Calculated properties

formula; space group; system; functional; remark; result; observed
B2 NiMn; Pm-3m; +0.5% biaxial strain in the (001) plane; PBEsol+SOC; -; total magnetic moment per atom 2.14 Bohr magnetons per atom; -
Ga2AlInAs3Sb; Cm; +2% biaxial strain in the (100) plane; PET-OMat-S (machine-learned potential); -; softest optical mode frequency at q = 0 (negative if unstable) 63.72 cm^-1; -
chalcopyrite silver indium telluride; -; lattice parameters and atomic positions from r2SCAN+rVV10; r2SCAN0; -; calculated lowest direct bandgap 1.83 eV; smallest direct gap = 1.12 eV (300 K, absorption)
RhIn3; P42/mnm; -; r2SCAN meta-GGA; -; average volume per atom 22.2 Å^3/atom; -
lanthanum scandate; R3c; with the lattice vectors of YScO3; HSE06 hybrid DFT; -; calculated VBM–CBM gap 6.05 eV; unstrained LaScO3 (Pnma): band gap = 6.0 eV (onset of optical conductivity)
Cs3MnO3; P1; -; optPBE-vdW; -; highest spin magnetic moment among all atomic sites 3.261 μ_B; -
thallous fluoride; Pbcm; holes in the valence band; r2SCAN + spin-orbit coupling; -; "Seebeck coefficient α for a doping density of 1e+18/cm³ at 900 K 868 μV K⁻¹; Seebeck coefficient α for a doping density of 1e+19/cm³ at 900 K 669 μV K⁻¹; Seebeck coefficient α for a doping density of 1e+20/cm³ at 900 K 471 μV K⁻¹; Seebeck coefficient α for a doping density of 1e+21/cm³ at 900 K 273 μV K⁻¹"; -
Rb3MgNi2F9; P-3m1; -; r2SCAN+U; -; "shortest Mg–F distance 2.02 Å; shortest Ni–F distance 2.04 Å; shortest Rb–F distance 2.86 Å"; -
vanadium monosulfide; Cmcm; temp. 300 K; r2SCAN meta-GGA; -; "phonon thermal conductivity (κph) 19 W m-1 K-1; isotope-pure lattice thermal conductivity (LTC) 19 W m-1 K-1; κL at 100 nm grain size 11 W m-1 K-1; thermal diffusivity due to phonons 8.2 mm²/s; CV/V 2.34 MJ/(m³ K); anharmonic linewidth/frequency (heat-capacity-weighted, %) 0.82"; -
amorphous 62Al2O3·25P2O5·13Na2O; -; -; r2SCAN+rVV10; a learned potential made the glass; "Born effective charge averaged over Al atoms 2.71 e; Born effective charge averaged over Na atoms 1.12 e; Born effective charge averaged over O atoms -1.65 e; Born effective charge averaged over P atoms 3.42 e"; -
BaCu2Ge2; I4/mmm; -; r2SCAN meta-GGA; -; "shear modulus G 36.5 GPa; Young's modulus (Y) 92.7 GPa; Poisson coefficient 0.27; D_calc 6.78 g/cm^3; B 65.2 GPa; universal anisotropy 0.72"; -
BaGe2O2N2; Pbcn; -; r2SCAN meta-GGA; -; "electric field gradient Vzz at Ba 9.10 ×10²¹ V/m²; quadrupole asymmetry parameter for barium 0.64; magnitude of the Ba quadrupole coupling constant 51.9 MHz; position of the highest-frequency peak in the barium NQR spectrum 27.7 MHz; electric field gradient Vzz at Ge -5.28 ×10²¹ V/m²; quadrupole asymmetry parameter for germanium 0.36"; -
SrBiCoSbO6; Pc; -; r2SCAN+U; -; average volume per atom 12.9 Å^3/atom; -
CsLiNpCl6; P-31c; -; r2SCAN+rVV10; -; average volume per atom 33.3 Å^3/atom; -
MgZn3O4; Pm; -; DFT (PBEsol); -; average volume per atom 11.8 Å^3/atom; -
YSc3Te2; C2/m; -; r2SCAN+rVV10; -; "average Bader charge of Y 1.57 e; average Bader charge of Te -1.51 e"; -
ZrSSe/PtTeSe bilayer; -; -; r2SCAN+rVV10; -; "E_bind 14.5 meV Å⁻²; separation between the two sheets 3.37 Å; interfacial dipole shift 0.0422 eV"; -
LaYSeS; R3m; -; HSE06 hybrid DFT; -; softest optical mode frequency at q = 0 (negative if unstable) 121.5 cm^-1; -
C9H14F6N3P; P-1; -; r2SCAN+rVV10; -; m*h (11° off [10−1]) 11 m0; -
CsHg2S2Br; Pmmn; -; r2SCAN+rVV10; -; average volume per atom 30.7 Å^3/atom; -
ZnO; P63mc; +1% biaxial strain in the (11-20) plane, other dimensions held; r2SCAN meta-GGA; without LO-TO splitting; ω_max(Γ) 551 cm^-1; -
Zr6AuGa; Pm-3; -; DFT (PBEsol); -; E_form -0.40 eV per atom; -
Cs3InS3; C2/m; temp. 300 K; r2SCAN+rVV10; -; "phonon thermal conductivity (κph) 0.55 W m-1 K-1; isotope-pure lattice thermal conductivity (LTC) 0.55 W m-1 K-1; κL at 100 nm grain size 0.46 W m-1 K-1; thermal diffusivity due to phonons 0.51 mm²/s; CV/V 1.08 MJ/(m³ K); anharmonic linewidth/frequency (heat-capacity-weighted, %) 6.3"; -
TbCl2F; C2/c; at 600 K; r2SCAN meta-GGA; -; "wavenumber below which modes carry 50% of the heat in a polycrystal with 100 nm grains 58 cm^-1; wavenumber below which modes carry 90% of the heat in a polycrystal with 100 nm grains 196 cm^-1"; -
IBr3; P-1; at 3 GPa; HSE06+D3; -; average volume per atom 30.2 Å^3/atom; -
BaLaCuSi3; Fmmm; -; r2SCAN meta-GGA; -; density of states at the Fermi energy 0.51 per eV per atom; -
Ag3NbS4; P-43m; niobium-on-silver antisite (Nb_Ag); HSE06 hybrid DFT; -; "(1+/0) thermodynamic transition level above the valence band edge 0.81 eV; donor ionization energy (1+/0) 1.75 eV; acceptor ionization energy (0/1−) 2.29 eV; (0/1−) thermodynamic transition level below the conduction band edge 0.27 eV"; -
In2GaAlSb3As; P1; ε_biax = -1% in the (001) plane; PET-MAD-S 1.6 (machine-learned potential); -; softest optical mode frequency at q = 0 (negative if unstable) 50.54 cm^-1; -
Ba2ZnAs2(110) slab; Ibam; Ba termination above As, from the bulk band edges; r2SCAN+rVV10; -; surface electron affinity (EA) 1.57 eV; -
Sr6CoAl2Ta3O18; Immm; -; r2SCAN+rVV10; -; average volume per atom 11.7 Å^3/atom; -
FeOs2GaAlSi3; P-1; -; r2SCAN meta-GGA; -; E_form -0.35 eV per atom; -
C2/m Ga4GeO8(20-1)/P63/m Ca5P3O12F(0001) junction; -; -; r2SCAN+rVV10; -; "work of separation 0.760 J/m^2; shortest nearest-neighbor distance across the interface 1.94 Å; interface dipole (ID) 1.66 eV"; -